Simulation summary

[r²SCAN, harmonic] Mo2N (P63/mmc): edge wavenumber ratio ν_high/ν_low for the first gap in the r2SCAN lattice vibration spectrum (1 in the absence of a gap) = 1.36, zero-point energy (r2SCAN) = 56.6 meV atom⁻¹, vibrational entropy S_vib at 298 K (r2SCAN) = 63.9 J/(mol K)
[r²SCAN, harmonic] orthorhombic LiVN2 (Pna21): edge wavenumber ratio ν_high/ν_low for the first gap in the r2SCAN lattice vibration spectrum (1 in the absence of a gap) = 1.22, zero-point energy (r2SCAN) = 80.6 meV atom⁻¹, vibrational entropy S_vib at 298 K (r2SCAN) = 59.2 J/(mol K)
[PET-OMAD-S (machine-learned potential)] rock-salt NaF: average linear thermal expansion coefficient at 300 K = 35.00 10⁻⁶/K, mean Gruneisen parameter ⟨γ⟩ (300 K) = 1.621, Cp at 300 K = 47.72 J/(mol K), entropy at 298.15 K = 52.32 J/(mol K) [measured: linear thermal expansion coefficient 36 10⁻⁶/K (293 K), Grüneisen parameter 1.51 (298 K), heat capacity 45.6 J/(mol K) (291 K), standard entropy 51.3 J/(mol K) (298 K)]
[PBEsol, quasi-harmonic to first order, at constant pressure] KRh2GeP (Pnma): isobaric heat capacity Cp at 300 K (PBEsol) = 117.5 J/(mol K)
[PBEsol, harmonic] Pb2PoSe (R-3m): ω_upper/ω_lower for the first phonon band gap (PBEsol, 1 if none) = 1, PBEsol zero-point energy = 12.8 meV atom⁻¹, vibrational entropy at 298 K (PBEsol) = 217.6 J/(mol K), isochoric heat capacity at T = 298 K from harmonic lattice dynamics (DFT-PBEsol) = 98.8 J/(mol K)
[a learned potential, harmonic, on a structure that the potential relaxed and DFT didn't] tetragonal Ta2NiH2 (I-4), element: H: first phononic band gap edge ratio from a machine-learned interatomic potential (upper/lower, 1 when there is no gap) = 1.12, zero-point energy from a machine-learned potential = 111.5 meV atom⁻¹, MLIP vibrational entropy S_vib at 298 K = 110.5 J/(mol K), average vibrational frequency of H from a machine-learning potential = 1275 cm⁻¹, rms displacement of H along one axis at 298 K from a machine-learned potential = 0.134 Å
[DFT-PBEsol] Heusler LuPd2Pb (Fm-3m): minimum optical phonon frequency ω_min at the Γ point (imaginary modes negative) = 75.79 cm⁻¹, average linear thermal expansion coefficient at 300 K = 17.39 10⁻⁶/K, mean Gruneisen parameter ⟨γ⟩ (300 K) = 2.770, Cp at 300 K = 103.64 J/(mol K), entropy at 298.15 K = 197.72 J/(mol K)
[PBEsol, quasi-harmonic to first order, at constant pressure, with the electrons' part, if any] orthorhombic HgPb5Bi2 (Pmmm): isobaric heat capacity Cp at 300 K (PBEsol) = 216.8 J/(mol K)
[PET-OMAD-S (machine-learned potential)] InGaN2 (I-42d): minimum optical phonon frequency ω_min at the Γ point (imaginary modes negative) = 133.6 cm⁻¹, average linear thermal expansion coefficient at 300 K = 4.163 10⁻⁶/K, mean Gruneisen parameter ⟨γ⟩ (300 K) = 0.808, Cp at 300 K = 75.68 J/(mol K), entropy at 298.15 K = 80.80 J/(mol K)
[PET-OMAD-S (machine-learned potential)] Cu (Fm-3m), at 4.5 GPa: average linear thermal expansion coefficient at 300 K = 14.20 10⁻⁶/K, mean Gruneisen parameter ⟨γ⟩ (300 K) = 2.105, Cp at 300 K = 23.95 J/(mol K), entropy at 298.15 K = 30.41 J/(mol K) [measured: Cu (Fm-3m) at ambient pressure: Grüneisen parameter 1.98 (standard conditions); Cu (fcc, Fm-3m) at ambient pressure: linear thermal expansion coefficient 16.7 10⁻⁶/K (293 K), heat capacity 24.5 J/(mol K) (293 K); Cu (native copper, Fm-3m) at ambient pressure: standard entropy 33.15 J/(mol K) (298 K)]
[PET-MAD, harmonic (on a structure that the potential relaxed and DFT didn't)] orthorhombic LaPt2Au3 (Imm2), element: La: first phononic band gap edge ratio from a machine-learned interatomic potential (upper/lower, 1 when there is no gap) = 1, zero-point energy from a machine-learned potential = 16.9 meV atom⁻¹, MLIP vibrational entropy S_vib at 298 K = 294.6 J/(mol K), harmonic heat capacity at 298 K by a learned potential = 147.0 J/(mol K), average vibrational frequency of La from a machine-learning potential = 104 cm⁻¹, rms displacement of La along one axis at 298 K from a machine-learned potential = 0.090 Å
[a learned potential, harmonic, at constant volume, on a structure that the potential relaxed and DFT didn't] orthorhombic BaMgS2 (Cmc21): harmonic heat capacity at 298 K by a learned potential = 91.2 J/(mol K)
[harmonic phonons (r²SCAN+U, with PBEsol+U's Born charges)] orthorhombic LiVPO4 (Pnma): ratio of upper to lower edge of the lowest phonon band gap (r2SCAN+U, 1 if no gap) = 1.07, phonon zero-point energy EZP from r2SCAN with a Hubbard U correction = 87.4 meV atom⁻¹, vibrational entropy at 298 K (r2SCAN+U) = 105.7 J/(mol K), r2SCAN+U harmonic constant-volume heat capacity at 298 K = 116.9 J/(mol K)
[PBEsol+DMFT at 600 K] trigonal YRh2O6 (P-31m), double counting: following, kelvin: 600: proportion of states on the magnetic ions at the poorer edge of the DMFT band gap, defined as 0 if the gap is absent or set by a broad band = 0.0 %, electronic heat capacity coefficient by DMFT = 66.6 mJ/(mol K²)
[r²SCAN, harmonic] rhombohedral CsRb2Ag3Sb2 (R3m), element: Rb: edge wavenumber ratio ν_high/ν_low for the first gap in the r2SCAN lattice vibration spectrum (1 in the absence of a gap) = 1.31, zero-point energy (r2SCAN) = 14.0 meV atom⁻¹, vibrational entropy S_vib at 298 K (r2SCAN) = 441.6 J/(mol K), Rb phonon band center from r2SCAN = 54 cm⁻¹, Rb-sublattice mean force constant at the r2SCAN level = 17 N/m, r2SCAN rms vibrational amplitude of Rb per Cartesian direction at 0 K = 0.0663 Å
[self-consistent phonons (a learned potential corrected by r²SCAN+rVV10, on DFT's structure as the potential relaxed it when warm)] K2TlAsS3 (Cm), temperature: 300: vibrational free energy F_vib at T = 300 K (SCPH, r²SCAN-corrected ML potential) = -40.7 meV atom⁻¹, vibrational entropy at 300 K from SCPH with an r2SCAN-corrected machine-learning potential = 276.5 J/(mol K), onset temperature of phonon stability (SCPH, ML potential corrected to r²SCAN) = 0.0 K
[PBEsol with the coupling to phonons] ThCr2Si2-type YIr2Si2: Sommerfeld constant γ = 6.41 mJ/(mol K²) [measured: YIr2Si2 (P4/nmm): Sommerfeld coefficient 8 mJ/(mol K²) (from the heat capacity, on a polycrystal)]
[DFT (LDA)] rock-salt PbTe (Fm-3m): average linear thermal expansion coefficient at 300 K = 16.43 10⁻⁶/K, mean Gruneisen parameter ⟨γ⟩ (300 K) = 1.984, Cp at 300 K = 50.76 J/(mol K), entropy at 298.15 K = 106.44 J/(mol K) [measured: linear thermal expansion coefficient 19.8 10⁻⁶/K (298 K), Grüneisen parameter 2.03 (rocksalt, X-ray diffraction), heat capacity 50.7 J/(mol K) (NaCl type, 300 K), standard entropy 27.6 cal/(mol K) (single crystal, 298 K)]
[a learned potential, quasi-harmonic to first order, at constant pressure, on a structure that the potential relaxed and DFT didn't] cubic TbScNi2 (Fm-3m): MLIP-predicted specific heat at constant pressure at 300 K = 98.0 J/(mol K)
[DFT-PBEsol] zinc-blende CdS (F-43m): mean Gruneisen parameter ⟨γ⟩ (300 K) = 0.464, Cp at 300 K = 46.36 J/(mol K), entropy at 298.15 K = 72.58 J/(mol K) [measured: CdS (P63mc): Grüneisen parameter 0.61 (298 K), heat capacity 47.6 J/(mol K) (300 K); CdS (wurtzite, P63mc): standard entropy 71 J/(mol K) (298 K)]
[a learned potential, quasi-harmonic to first order, at constant pressure, on a structure that the potential relaxed and DFT didn't] rhombohedral Mo3Te2Br2 (R3): MLIP-predicted specific heat at constant pressure at 300 K = 164.5 J/(mol K)
[DFT-PBEsol] cubic ScN: average linear thermal expansion coefficient at 300 K = 7.639 10⁻⁶/K, mean Gruneisen parameter ⟨γ⟩ (300 K) = 1.752, Cp at 300 K = 38.18 J/(mol K), entropy at 298.15 K = 29.92 J/(mol K) [measured: linear thermal expansion coefficient 8.1 10⁻⁶/K (Debye-Scherrer X-ray diffraction), heat capacity 37.1 J/(mol K) (298.15 K), standard entropy 29.7 J/(mol K) (cubic, 298 K)]
[r²SCAN, harmonic, at constant volume] orthorhombic Ir2GeSi (Pmc21): isochoric heat capacity at 298 K from r2SCAN harmonic lattice dynamics = 91.6 J/(mol K)
[DFT-PBEsol] hcp Mg: minimum optical phonon frequency ω_min at the Γ point (imaginary modes negative) = 127.7 cm⁻¹, average linear thermal expansion coefficient at 300 K = 22.84 10⁻⁶/K, CTE perpendicular to c at 300 K = 21.02 10⁻⁶/K, CTE ∥ c at 300 K = 26.48 10⁻⁶/K, mean Gruneisen parameter ⟨γ⟩ (300 K) = 1.485, Cp at 300 K = 24.48 J/(mol K) [measured: linear thermal expansion coefficient 26 10⁻⁶/K (hexagonal), linear thermal expansion coefficient 25.4 10⁻⁶/K (hcp, single crystal, in the basal plane), linear thermal expansion coefficient 27 10⁻⁶/K (hcp, along c, 288 to 308 K), Grüneisen parameter 1.5, heat capacity 24.89 J/(mol K) (hcp, 298.15 K)]
[r²SCAN+rVV10, harmonic] Li2CdBr4 (Pmn21): edge wavenumber ratio ν_high/ν_low for the first gap in the r2SCAN lattice vibration spectrum (1 in the absence of a gap) = 1.35, zero-point energy (r2SCAN) = 29.0 meV atom⁻¹, vibrational entropy S_vib at 298 K (r2SCAN) = 288.4 J/(mol K)
[PET-OMAD-S (machine-learned potential)] TiRh3 (Pm-3m): minimum optical phonon frequency ω_min at the Γ point (imaginary modes negative) = 168.7 cm⁻¹, average linear thermal expansion coefficient at 300 K = 8.457 10⁻⁶/K, mean Gruneisen parameter ⟨γ⟩ (300 K) = 2.083, Cp at 300 K = 95.20 J/(mol K), entropy at 298.15 K = 121.96 J/(mol K)
[PBEsol, quasi-harmonic to first order, at constant pressure] hexagonal LaC8 (P6/mmm): isobaric heat capacity Cp at 300 K (PBEsol) = 103.5 J/(mol K)
[PET-OMAD-S (machine-learned potential)] rhombohedral GaBP2 (R3m): entropy at 298.15 K = 75.48 J/(mol K)
[a learned potential, harmonic, on a structure that the potential relaxed and DFT didn't] hexagonal LuPdCd (P-62m): first phononic band gap edge ratio from a machine-learned interatomic potential (upper/lower, 1 when there is no gap) = 1.07, zero-point energy from a machine-learned potential = 19.4 meV atom⁻¹, MLIP vibrational entropy S_vib at 298 K = 133.2 J/(mol K)
[PBEsol, harmonic] Rb3Cl2 (R-3m): ω_upper/ω_lower for the first phonon band gap (PBEsol, 1 if none) = 1.13, PBEsol zero-point energy = 14.1 meV atom⁻¹, vibrational entropy at 298 K (PBEsol) = 264.0 J/(mol K), isochoric heat capacity at T = 298 K from harmonic lattice dynamics (DFT-PBEsol) = 123.0 J/(mol K)
[r²SCAN, quasi-harmonic to first order, at constant pressure, with the electrons' part, if any] Cu3Au-type TiPt3: CP (r²SCAN, T = 300 K) = 98.8 J/(mol K)
[a learned potential, harmonic, on a structure that the potential relaxed and DFT didn't] hexagonal Li6ZnTe4 (P63mc): first phononic band gap edge ratio from a machine-learned interatomic potential (upper/lower, 1 when there is no gap) = 1.31, zero-point energy from a machine-learned potential = 33.0 meV atom⁻¹, MLIP vibrational entropy S_vib at 298 K = 390 J/(mol K)